Q: What does DFT-LDA give for Er [P63/mmc]?
A: The effective isotropic shear modulus μ is 29.3 GPa, the tensile modulus (isotropic) is 73.0 GPa, the ν_iso is 0.245, the elastic tensor component C11 is 82.1 GPa, the elastic tensor component C12 is 22.6 GPa and the elastic tensor component C13 is 31.2 GPa.
In experiments on it, the shear modulus is 28.3 GPa (CRC handbook value), the Young's modulus is 73.3 GPa (low reliability), the Poisson's ratio is 0.237 (298 K), the C11 is 86.3 GPa (hcp, single crystal, 298 K, adiabatic), the C12 is 29.4 GPa (hexagonal, single crystal, 298 K) and the C13 is 22.7 GPa (hcp, single crystal, 298 K, adiabatic).